PBEsol run on Cr2CuRuNi2Ga2 (#21) (remark: not the ground state; without LO-TO splitting) finished: highest zone-center phonon = 285 cm-1
PBEsol run on MgCd3TeSe3 (R3m) (remark: without LO-TO splitting) finished: highest zone-center phonon = 270 cm-1
AM05 run on CoIn (#221) (remark: without LO-TO splitting) finished: highest zone-center phonon = 215 cm-1
PBEsol run on MgCu2SbS4 (#121) (remark: without LO-TO splitting) finished: highest zone-center phonon = 344 cm-1
PBEsol run on ordered Hg0.4Zn0.6S0.2Se0.8 (#160) (remark: without LO-TO splitting) finished: highest zone-center phonon = 309 cm-1
PBEsol run on GaVO4 (C2/m) (remark: without LO-TO splitting) finished: highest zone-center phonon = 942 cm-1
r²SCAN+rVV10 run on BaSr5S6 (C2/m) (remark: without LO-TO splitting) finished: highest zone-center phonon = 253 cm-1
PBEsol run on LaFeGa5 (#123) (remark: not the ground state; doubtful; without LO-TO splitting) finished: highest zone-center phonon = 244 cm-1
r2SCAN run on barite-type BaCrO4 (remark: without LO-TO splitting) finished: highest zone-center phonon = 1005 cm-1
r2SCAN run on DyNbO4 (#88) (remark: without LO-TO splitting) finished: highest zone-center phonon = 804 cm-1
r2SCAN run on Cs2S2O8 (P21/c) (remark: without LO-TO splitting) finished: highest zone-center phonon = 1311 cm-1
HSE06 run on ScIrPdB2 (#119) (remark: without LO-TO splitting) finished: highest zone-center phonon = 665 cm-1
HSE06 run on In2O3 (Pbcn), +3% biaxial strain in the (010) plane (remark: without LO-TO splitting) finished: highest zone-center phonon = 589 cm-1 [experimental value: unstrained In2O3 (cubic bixbyite, Ia-3): highest zone-centre phonon 628 cm⁻¹ (powder, 300 K, Raman scattering)]
r2SCAN run on TaMo2SiC4 (#156) (remark: without LO-TO splitting) finished: highest zone-center phonon = 732 cm-1
PBEsol run on GaNbO4 (#82) (remark: without LO-TO splitting) finished: highest zone-center phonon = 1012 cm-1
r²SCAN+rVV10 run on Ca(H2PO4)2·H2O (#2) (remark: without LO-TO splitting) finished: highest zone-center phonon = 3573 cm-1